First-principles data

formula; symmetry; case; theory; incompressibility [GPa]; expt.
K2PdBr4; No. 123; -; PET-OMAD-S (machine-learned potential); 12; -
Ta3Ru2Al; P4/mmm; -; GGA-PBEsol; 201; -
YS; No. 225; on the lattice of YSe; PET-OMat-S (machine-learned potential); 49; YS (Fm-3m): bulk modulus = 93 GPa (powder, high-pressure energy-dispersive XRD)
Hf2TiC3; No. 164; -; GGA-PBEsol; 251; -
NiSi2; No. 225; -; PET-OMAD-S (machine-learned potential); 156; -
ZrTaCN; P3m1; -; GGA-PBEsol; 293; -
CsAu3Tl2P2; No. 166; -; r2SCAN+rVV10; 35; -
B1 HfC; -; -; GGA-PBEsol; 255; bulk modulus = 241 GPa (298 K)
AlB2-type MoB2; -; -; GGA-PBEsol; 321; bulk modulus = 317 GPa (powder, synchrotron XRD in a diamond anvil cell to 32.1 GPa)
O3-NaRhO2; -; -; GGA-PBEsol; 130; -
NaInO2; No. 166; -; GGA-PBEsol; 99; -
Cs2Se3; No. 36; -; r2SCAN+rVV10; 15; -